- TlSr2Cu2AmO7 [Pmm2, No. 25]: r²SCAN+U absolute value of the spin moment μ_S at the Cu site (SOC included) 0.54 μB, absolute value of the spin moment μ_S at the Am site (SOC included) 5.21 μB
- TiSiGe [Fdd2, No. 43], neutral Ge monovacancy, supercell of 36 atoms: DFT-r2SCAN DOS within ~0.4 eV of E_F 0.427 states/eV per atom
- Ca2RhSnO6 [P21/c, No. 14]: DFT-r2SCAN 4d orbital population per Rh atom (occupied states) 7.0, band center ε_4d − E_VBM of occupied Rh states -3.17 eV, 5s orbital population per Sn atom (occupied states) 0.6, band center ε_5s − E_VBM of occupied Sn states -7.49 eV, 5p orbital population per Sn atom (occupied states) 0.9, band center ε_5p − E_VBM of occupied Sn states -4.93 eV
- NaBaSbSe3 [P21/c, No. 14]: r²SCANh calculated direct band gap 2.38 eV, theoretical density 4.66 g/cm³, energy above the convex hull of competing phases -10 meV atom⁻¹
- Sr2YFe3O8 [P4/mmm, No. 123], absolute temperature 300 K: r²SCAN+U size of cubic forces relative to harmonic forces in per cent for classical thermal motion 15, four-phonon share of heat-carrying phonon scattering in per cent 10, Wigner coherence term as a percentage of total κ_L 15
- SrTiO3 [P21/m, No. 11]: PET-OMat-S (machine-learned potential) volume per atom 16.8 Å³ per atom; vs experiment: SrTiO3 (Pm-3m): volume 11.91 Å³/atom (diffraction)
- CaNi2Fe(PO4)3 [Imma, No. 74]: DFT-HSE06 calculated band gap 3.42 eV
- chalcostibite CuSbS2 [Pnma, No. 62], H at an interstitial site: r²SCAN+rVV10 with HSE06 band edges zero-phonon line energy E_ZPL for capture of an electron by the defect with charge 0 0.88 eV, structural relaxation energy after a defect of charge 0 captures an electron 0.81 eV
- YInF6 [Fm-3m, No. 225], hole carriers: r²SCAN + SOC Seebeck coefficient at 900 K and a carrier concentration of 1e+18 cm⁻³ 916 μV/K, Seebeck coefficient at 900 K and a carrier concentration of 1e+19 cm⁻³ 717 μV/K, Seebeck coefficient at 900 K and a carrier concentration of 1e+20 cm⁻³ 519 μV/K, Seebeck coefficient at 900 K and a carrier concentration of 1e+21 cm⁻³ 320 μV/K
- CaCu2Al [R-3m, No. 166]: DFT-r2SCAN magnetic moment per atom 0.00 Bohr magnetons per atom
- L12-ordered CoPt3, Ga atom occupying a Pt lattice site, 16.7% Ga-doped: DFT (LDA) DOS within ~0.4 eV of E_F 1.259 states/eV per atom, spin polarization ratio near the Fermi energy -43.46 %, total magnetic moment per cell 4.117 μB, largest local magnetic moment (spin contribution) 1.544 μB
- EuAmZrVO6 [Cm, No. 8]: r²SCAN+U 2p orbital population per O atom (occupied states) 4.9, normalized first moment of the occupied O 2p projected density of states about E_F -4.72 eV
- Bi2Cu2O2TeSe [P4mm]: DFT-HSE06 calculated direct band gap 0.76 eV, calculated band-gap energy (incl. SOC) 0.25 eV, calculated min. direct gap (incl. SOC) 0.28 eV
- BaGdO3 [Imma, No. 74]: DFT-r2SCAN maximum ρλ over the transport axes 28.2 ×10⁻¹⁶ Ω m², transport spin polarization 100 %
- Cu5V2O10 [P21/c]: DFT-r2SCAN bulk modulus B_0 59 GPa
- titanium(11-20)/antimony telluride monolayer: r²SCAN+rVV10 with HSE06 band edges (remark: the sheet didn't stay whole; this method failed a lab check: a barrier's change between two contacts, against spectra) n-type barrier height -0.00687 eV, p-type barrier height 0.741 eV
- roaldite (Fe4N): MS2 local spin moment on Fe 3.11 μB; vs experiment: ordered moment 2 μB (for Fe, face-centre site)
- Cu2NiGeO4 [Fmm2, No. 42]: DFT-r2SCAN Curie temperature 40 K, magnetic transition temperature from mean-field theory (MFT) 54 K, θ_CW 54 K, total magnon bandwidth W_mag 28 meV
- PaNbVO6 [P-31c]: r²SCAN+U hole eff. mass (ab plane) 22 m0
- Ta3NbO10 [P1], +1.5% uniaxial strain along [100]: DFT-PBEsol volume per atom 12.1 Å³ per atom
- Ca3Mo2O7 [Cmc21]: r²SCAN, with PBEsol+U's ε∞ maximum zone-center phonon frequency with LO-TO splitting 753 cm^-1
- Hf2ZrS6 [C2/m, No. 12]: r²SCAN+rVV10 principal EFG component V_zz at the Hf site -1.32 ×10²¹ V/m², (V_xx − V_yy)/V_zz at the Hf site 0.27, size of the Hf NMR quadrupolar coupling C_Q 107 MHz, highest nuclear quadrupole resonance frequency of hafnium 22.8 MHz, principal EFG component V_zz at the Zr site -0.65 ×10²¹ V/m², (V_xx − V_yy)/V_zz at the Zr site 0.26
- Rb2Zn2AsP [P-6m2, No. 187], P-on-Zn antisite defect, 1c (1/3, 2/3, 0), at the chemical potentials most favorable to the defect: r²SCAN+rVV10 with HSE06 band edges (remark: further charges may be stable) E_f(q = +1, E_F = E_VBM) 1.03 eV, E_f(q = 0, E_F = E_VBM) 1.47 eV, E_f(q = -1, E_F = E_VBM) 2.39 eV
- BeZnS2 [P-4m2, No. 115], +3% biaxial (001) strain at constant perpendicular cell length: DFT-HSE06 calculated lowest direct bandgap 4.226 eV
- BiScTe2 [R-3m, No. 166]: r²SCAN+rVV10 shear modulus G 12 GPa, Young's modulus of elasticity 33 GPa
- ZnSnSb2 [I-42d, No. 122], Pb atom occupying a Zn lattice site, on 1 of 10 sublattice sites: DFT-PBEsol (remark: doubtful) total magnetic moment per cell 0.434 μB, largest local magnetic moment (spin contribution) 0.032 μB
- TiVNi2Si4 [P4/mmm, No. 123]: DFT-HSE06 lowest zone-center optical phonon frequency (negative if imaginary) 16.99 cm^-1
- CeCo2Ge2 [I4/mmm, No. 139]: rMS-RPBEl (remark: doubtful: it includes the strain energy of another functional's geometry) formation energy from the elements -0.60 eV atom⁻¹
- MgAl2Te4 [I-4], holes: HSE06 + SOC maximum PF/τ at 300 K 8.7 ×10¹⁰ W/(m K² s), maximum PF/τ at 600 K 24 ×10¹⁰ W/(m K² s), maximum PF/τ at 900 K 37 ×10¹⁰ W/(m K² s)
- Sr2SbO2Se2 [C2/m, No. 12]: DFT-r2SCAN DOS(E_F) (with SOC) 0.28 per eV per atom
- TaNbS4 [P-6m2, No. 187], m/n superlattice, m = 1, n = 1: HSE06+D3(BJ) calculated band gap 0.00 eV
- Cu7Se2S2 [Cmmm, No. 65]: DFT-r2SCAN Cu-3d N(E_F) per eV per Cu atom 0.39, Se-4p N(E_F) per eV per Se atom 0.92, S-3p N(E_F) per eV per S atom 0.47